Simulation summary

[r2SCAN meta-GGA] Zr2PdSi2 (100) [Immm], 7.6 Å slab: surface energy γ = 2.23 J m-2
[r2SCAN meta-GGA] Sr2Au7Ge [P-4m2]: unscreened intraband plasma energy = 4.22 eV, smallest eigenvalue of the unscreened plasma frequency tensor = 3.24 eV, −ε1/ε2 at 633 nm = 0.70, opaque-surface solar absorptance α_sol = 36 %, luminous transmittance T_lum for a 10 nm thin film = 39 %, bandwidth of hyperbolic dispersion = 0.00 eV
[HSE06 hybrid DFT] NaGaCr2O8 (11-2) [C2/m], O termination above O, from the bulk band edges: valence band maximum below the vacuum level = 8.95 eV
[r2SCAN meta-GGA] Ti2Co2Ir2GaAl [P-4m2] (remark: metallic, and in good metals electrons carry most of the heat): ratio of bulk modulus to shear modulus = 2.13, longitudinal elastic wave velocity (vl) = 5.64 km/s, transverse sound velocity = 3.03 km/s, average sound speed v_avg = 3.38 km/s, ΘD = 423 K, amorphous limit of the lattice thermal conductivity = 1.1 W/mK
[r2SCAN meta-GGA] La2YBiTe2 [Imm2], +2.4% [001] uniaxial strain: average volume per atom = 33.7 Å³ per atom
[r2SCAN meta-GGA] LaAu2GaAl4 [P4/nmm]: La-5d N(EF) per eV per La atom = 0.53, La-4f N(EF) per eV per La atom = 0.079, Au-5d N(EF) per eV per Au atom = 0.050, Ga-4s N(EF) per eV per Ga atom = 0.016, Ga-4p N(EF) per eV per Ga atom = 0.21, Al-3p N(EF) per eV per Al atom = 0.17
[DFT-LDA] BaMn2Sn2 [I4/mmm]: average volume per atom = 23.5 Å³ per atom
[r2SCAN+U] manganese sulfate [Pmn21], for T = 600 K: κ_lat = 1.6 W/mK, lattice thermal conductivity without isotope scattering = 1.6 W/mK, lattice contribution to the thermal conductivity with 100 nm grains = 1.5 W/mK, thermal diffusivity due to phonons = 0.53 mm²/s, constant-volume volumetric heat capacity ρc_v = 3.08 MJ/(m³ K), mode-heat-capacity-weighted average anharmonic linewidth as a percentage of frequency = 6.4
[r2SCAN meta-GGA] alpha-silver antimony sulfide [C2/c], for T = 300 K: median mean free path (MFP) of heat-conducting phonons = 22 nm, median vg of heat-carrying phonons = 1.3 km/s, median lifetime of heat-carrying phonons = 13 ps
[r2SCAN meta-GGA] Y2Sc4Ga3N3 [C2/c]: (ρλ)_max (worst transport axis) = 116 ×10⁻¹⁶ Ω m²
[r2SCAN meta-GGA] c-silicon (110), Si termination above Si, from the bulk band edges: surface electron affinity = 4.51 eV [experiment: Si (Fd-3m): surface electron affinity 4.05 eV (bulk)]
[r2SCAN meta-GGA] TiRh3Zn2 [Cmmm]: interband ε2 averaged over 800–2500 nm = 34
[r2SCAN+U] Rb2CaFeF6 [I4/mmm]: average volume per atom = 16.0 Å³ per atom
[r2SCAN meta-GGA] ScRhZn [P-62m]: real part ε1 of the complex permittivity for 633 nm light = 0.15, imaginary dielectric function ε2(633 nm) = 12
[r2SCAN+U] MgMnTeO6 [P-31c]: largest magnetic moment from the spin density integrated over an atomic sphere = 2.59 μB
[HSE06 hybrid DFT] CdTiSeO6 [P312], at the lattice parameters of CdTiTeO6 (remark: without LO-TO splitting): maximum zone-center phonon frequency (no LO-TO splitting) = 684 1/cm
[r2SCAN meta-GGA] Ca2In2Ga [C2/m]: Vzz at the Ga nucleus = 2.05 ×10²¹ V/m², Ga-site field-gradient asymmetry parameter = 0.72, absolute value of the nuclear quadrupole coupling constant of gallium = 8.47 MHz, highest ν_NQR(Ga) = 4.59 MHz
[r2SCAN+rVV10] CsKCa2Sb2 [P4mm]: root-mean-square displacement of Cs along one axis at 298 K = 0.169 Å, root-mean-square displacement of K along one axis at 298 K = 0.228 Å, root-mean-square displacement of Ca along one axis at 298 K = 0.129 Å, root-mean-square displacement of Sb along one axis at 298 K = 0.129 Å
[r2SCAN meta-GGA] Ca3LaRhO6 [R-3c]: effective mass of electrons = 4.10 m₀
[r2SCAN+rVV10] amorphous Si77C16H7 at 2.175 g/cm³ (remark: a learned potential made the glass): Young's modulus E = 113.899 GPa, mean bond length = 2.231 Å, formation energy per atom = 0.280 eV per atom, calculated pressure = -4.693 GPa
[r2SCAN+rVV10] (NH3OH)2SiF6·2H2O [C2/c]: 2p orbital population per O atom (occupied states) = 4.8, O 2p-band center vs. VBM (occupied states) = -2.85 eV, 2p orbital population per F atom (occupied states) = 5.7, F 2p-band center vs. VBM (occupied states) = -2.69 eV
[rVV10] B2S2O9 [C2]: lowest optical phonon frequency at Γ (imaginary shown as negative) = 97.36 1/cm
[r2SCAN+rVV10] RbEuSb [P4/nmm]: effective valence band density of states (300 K) = 6e+21 cm⁻³, valence-band separation Ev1 − Ev2 within the VBM spin channel = 0.00 eV, energy separation between the spin-up and spin-down valence-band maxima = 1.08 eV
[MVS] MoWCo8Pt2 [P-4m2], 1 + 1 superlattice (remark: doubtful): net magnetization = 1.04 μB per atom
[PBEsol+D3] Si4C3Ge [Amm2]: DOS near EF (about ±0.4 eV) = 0.110 states/eV per atom
[r2SCAN meta-GGA] TaRu5 [P-62m]: Im ε_inter at ħω = 3 eV = 22, Im ε_inter at ħω = 5 eV = 13
[r2SCAN+rVV10] Y7FeBr12 [P-1]: effective mass of holes at 6° to the a-axis = 1.1 m₀, hole effective mass mh* at 7° from the b* axis = 2.6 m₀, hole effective mass at 2° from the c* axis = 22 m₀
[r2SCAN meta-GGA] Ca3NiAl3Si2 [P-62m]: mean Bader effective charge QB of Ca = 1.31 e, mean Bader effective charge QB of Ni = -1.77 e, mean Bader effective charge QB of Al = 0.70 e, mean Bader effective charge QB of Si = -2.13 e
[M06-SX] indium(III) telluride [I41md]: theoretical Eg = 2.05 eV [experiment: In2Te3 (F-43m): band gap 1.0 eV (298 K)]
[DFT (PBEsol)] Tl6SI4 [P4/mnc]: average volume per atom = 35.6 Å³ per atom [experiment: volume 36.69 Å³/atom (293 K, diffraction)]
[r2SCAN meta-GGA] TaNiSi [F-43m], at 5 GPa: lowest optical phonon frequency at Γ (imaginary shown as negative) = 248.6 1/cm
[r2SCAN meta-GGA] Y4Pt9Al24 [P-1]: Y-4d N(EF) per eV per Y atom = 0.41, Pt-5d N(EF) per eV per Pt atom = 0.088, Al-3p N(EF) per eV per Al atom = 0.15